DFT results

compound & symmetry & functional & r2SCAN gap without the coupling [eV] & measured \\
\hline
Ca3Se2S & P-3m1 & DFT-r2SCAN & 2.49 & - \\
Cs$_3$La$_2$ScSe$_6$ & C2/m & DFT-r2SCAN & 2.23 & - \\
KOH·4H$_2$O & P2$_1$/c & DFT-r2SCAN & 5.47 & - \\
Ba3ZnTiWO9 & P63mc & DFT-r2SCAN & 3.37 & - \\
C$_2$H$_6$N$_6$O$_2$ & Cc & DFT-r2SCAN & 3.22 & - \\
K$_4$NaCuO$_2$Se & P4/mmm & DFT-r2SCAN & 1.47 & - \\
C19H19FeN & P21 & DFT-r2SCAN & 2.88 & - \\
C11H17N5O5 & C2 & DFT-r2SCAN & 3.28 & - \\
KCaLaCl$_6$ & P$\bar{3}$1c & DFT-r2SCAN & 5.19 & - \\
CaTeO4 & I41/a & DFT-r2SCAN & 2.95 & - \\
AgCrO$_3$F & C2/m & DFT-r2SCAN & 1.66 & - \\
La2MoO6 & I41/acd & DFT-r2SCAN & 3.05 & optical gap 3.65 eV (at an unstated temperature, by reflection spectroscopy, on a powder) \\